GdYCu2O4 (P-3m1) by HSE06 -> computed E_g 3.9 eV
IrAl4 (R-3m) by r2SCAN -> computed E_g 0.0 eV
YbCu2Si2(1 0 0) surface (I4/mmm), 3.9 Å slab by HISS -> computed E_g 0.0 eV; vs expt.: bulk YbCu2Si2 (I4/mmm): band gap = 0 eV (a metal, no gap)
CoF3 (I41/a) by r2SCAN+U -> computed E_g 2.3 eV
CsInWO4BrCl (C2/m) by HSE06 -> computed E_g 4.5 eV
LiZrCu4 (F-43m), strained +4.5% in shear between [110] and [001] by HSE06 -> computed E_g 0.0 eV
TiTaNi2Si2 (Amm2), (010) surface, 5.9 Å film by LDA -> computed E_g 0.0 eV
CrMoAs2 (Pmc21) by LDA -> computed E_g 0.0 eV
Ta3TiC2Pb2 (P3m1) by HSEsol -> computed E_g 0.0 eV
Na6PtGe2 (R-3m) by HSE06 -> computed E_g 0.0 eV
Ra2Al2O5 (Ima2) by HSE06 -> computed E_g 3.9 eV
RbNa2InBr4 (P2/m) by r2SCAN+rVV10 -> computed E_g 3.0 eV
CsInCl2 (R-3m) by LAK -> computed E_g 3.1 eV
Cr3CoTe4Br4 (P1) by HISS -> computed E_g 0.5 eV
Mg14NbGa (Amm2) by r2SCAN -> computed E_g 0.0 eV
KBaYBr6 (P-31c) by HSE06 -> computed E_g 5.5 eV